DFT results

[DFT-PBEsol] Zr4O2SbS [P-6m2, #187]: elastic constant C33 = 269.5 GPa, elastic constant C44 = 87.36 GPa, Poisson's ratio (Hill average) = 0.326, longitudinal speed of sound in a polycrystal = 5.748 km/s, transverse speed of sound in a polycrystal = 2.923 km/s, elastic Debye temperature = 389.4 K
[r²SCAN+rVV10] tetragonal silver gallium sulfide: elastic constant C33 = 80.7 GPa, elastic constant C44 = 19.5 GPa, elastic constant C66 = 32.5 GPa [experimental value: C33 = 75.8 GPa (tetragonal, single crystal, 298 K), C44 = 24.9 GPa (average of published measurements), C66 = 31.4 GPa (average of published measurements)]
[DFT-PBEsol] Sr2ScTaO6 [P4/mmm]: elastic constant C33 = 355.9 GPa, elastic constant C44 = 84.43 GPa, Poisson's ratio (Hill average) = 0.249, longitudinal speed of sound in a polycrystal = 6.883 km/s, transverse speed of sound in a polycrystal = 3.981 km/s, elastic Debye temperature = 556.4 K
[PBE+D3] beta-FeB [Pnma]: elastic constant C33 = 544 GPa, elastic constant C44 = 219 GPa, elastic constant C66 = 215 GPa
[DFT-PBEsol] CsCrSe2 [R-3m]: elastic constant C33 = 91.41 GPa, elastic constant C44 = 29.79 GPa, largest spin moment on one atom = 3.007 μB, magnetocrystalline anisotropy (positive for an easy axis) = 0.011 meV/atom, magnetocrystalline anisotropy per volume (positive for an easy axis) = 0.071 MJ/m³, orbital moment of the most magnetic element = 0.000 μB
[RPBE] YIG garnet: elastic constant C33 = 213 GPa, elastic constant C44 = 64.0 GPa, elastic constant C66 = 64.0 GPa [experimental value: C44 = 76.4 GPa (298 K)]
[DFT-PBEsol] CsHgAlCl6 [P312, #149]: elastic constant C33 = 19.99 GPa, elastic constant C44 = 6.53 GPa, Poisson's ratio (Hill average) = 0.356, longitudinal speed of sound in a polycrystal = 2.766 km/s, transverse speed of sound in a polycrystal = 1.306 km/s, elastic Debye temperature = 138.7 K
[DFT-r2SCAN] Cs4KCuO2Te [P4/mmm, #123]: elastic constant C33 = 40.25 GPa, elastic constant C44 = 4.91 GPa, Poisson's ratio (Hill average) = 0.338, longitudinal speed of sound in a polycrystal = 2.724 km/s, transverse speed of sound in a polycrystal = 1.349 km/s, elastic Debye temperature = 136.2 K
[vdW-DF-cx] B1 calcium telluride: elastic constant C33 = 94.4 GPa, elastic constant C44 = 18.8 GPa, elastic constant C66 = 18.8 GPa
[DFT-r2SCAN] Cd2BO3F [R-3c, #167]: elastic constant C33 = 66.17 GPa, elastic constant C44 = 1.76 GPa, Poisson's ratio (Hill average) = 0.442
[SCAN] perovskite YTiO3 [Pnma]: elastic constant C33 = 293 GPa, elastic constant C44 = 78.3 GPa, elastic constant C66 = 100 GPa
[DFT-PBEsol] chalcopyrite CuInSe2 [I-42d]: elastic constant C33 = 81.7 GPa, elastic constant C44 = 32.4 GPa, elastic constant C66 = 32.1 GPa
[DFT-r2SCAN] CaMgGe [P63/mmc]: elastic constant C33 = 40.90 GPa, elastic constant C44 = 44.19 GPa, Drude plasma energy (mean over directions) = 1.935 eV, Drude plasma energy (in the basal plane) = 1.809 eV, Drude plasma energy (along c) = 2.165 eV, resistivity times mean free path, ρλ (mean over directions) = 82.11 10⁻¹⁶ Ω m²
[DFT-PBEsol] BaMg4Ga2Sn [P4/mmm, #123]: elastic constant C33 = 73.80 GPa, elastic constant C44 = 34.05 GPa, Poisson's ratio (Hill average) = 0.221, longitudinal speed of sound in a polycrystal = 4.449 km/s, transverse speed of sound in a polycrystal = 2.662 km/s, elastic Debye temperature = 299.1 K
[BLYP] spessartine (Mn3Al2Si3O12): elastic constant C33 = 256 GPa, elastic constant C44 = 76.0 GPa, elastic constant C66 = 76.0 GPa [experimental value: C44 = 95.2 GPa (spessartite, garnet, single crystal, 298 K, 95 mol% spessartite)]
[RPBE] RhAs3 [Im-3]: elastic constant C33 = 208 GPa, elastic constant C44 = 67.3 GPa, elastic constant C66 = 67.3 GPa